Computed values

compound	symmetry	theory	V/N [Å3/atom]	lab value
CuS	P6₃mc	r²SCAN	17.2	CuS (P63/mmc): volume = 16.97 Å³/atom (diffraction)